With r2SCAN+rVV10, we obtain for tantalum vanadium sulfide (Ta3VS6) (space group P6322, No. 182) (remark: the magnetic order is undecided) a magnetization M of 0.0 μB/atom. With DFT-PBEsol, we obtain for beta-LiAl (space group Fd-3m, No. 227) ((001) in-plane biaxial strain of +2%, no out-of-plane cell relaxation) a phonon-induced electrical resistivity parallel to the basal plane at 300 K of 32.48 micro-ohm cm, a phonon-limited electrical resistivity ρ_c at 300 K of 38.93 micro-ohm cm, a total EPC strength λ of 0.282 and a mean free path of electrons at 300 K of 11.75 nm. As measured, unstrained LiAl (Fd-3m) has a resistivity of 27 μΩ cm (295 K). As measured, unstrained LiAl (NaTl type, Fd-3m) has a resistivity of 10 μΩ cm (approximate value). Calculations on KSeO2F (space group P21/m, No. 11) with DFT-HSE06 yield a calculated band-gap energy of 4.8 eV. With r2SCAN+U, we obtain for RbBa2Cr2F11 (space group I4/mmm) a magnetization M of 0.0 μB/atom. With DFT-PBEsol, we obtain for zirconium titanium nitride (Zr2TiN) (space group P63/mmc, No. 194) (cell parameters taken from Zr2InN) a calculated band-gap energy of 0.0 eV. Calculations on hexagonal WC (space group P-6m2) (at 2.5 GPa) with DFT-r2SCAN yield a frequency of the lowest Γ-point optical mode (negative values denote imaginary frequencies) of 577.2 cm⁻¹, a phonon-induced electrical resistivity parallel to the basal plane at 300 K of 12.49 micro-ohm cm, a phonon-limited electrical resistivity ρ_c at 300 K of 12.24 micro-ohm cm, a total EPC strength λ of 0.157 and a mean free path of electrons at 300 K of 25.68 nm. Measurements on WC (P-6m2) at ambient pressure find a resistivity of 19.2 μΩ cm (printed as conductivity). Calculations on lead titanium technetium oxide (Pb2TiTcO6) (space group Pc, No. 7) with DFT-r2SCAN yield a formation energy per atom of -2.0 eV/atom. With r2SCAN+rVV10, we obtain for Na5AuF4 (space group R-3m) a density ρ of 4.76 g/cm³, a cohesive energy per atom of 3.68 eV/atom and a density of states at the Fermi level of 0.069 per eV per atom. With r2SCAN+rVV10, we obtain for sodium tin chloride (NaSnCl3) (space group Pna21, No. 33) a lowest optical phonon frequency at Γ of 37 cm⁻¹, a highest phonon frequency at Γ with the non-analytical term correction of 275 cm⁻¹ and a mean infrared-active phonon frequency of 82 cm⁻¹. Calculations on a neutral Te vacancy in tetradymite-type Sb2SeTe2 (space group R-3m) (35-atom cell, from the pure elements) with PBE+D3(BJ) yield an E_form of 1.7 eV. Calculations on manganese oxide (Mn3O4) (space group Cmcm, No. 63) with DFT-r2SCAN yield a calculated band-gap energy of 0.0 eV. Calculations on FeV2O5 (space group P1) with r2SCAN+U yield a calculated smallest direct gap of 0.53 eV.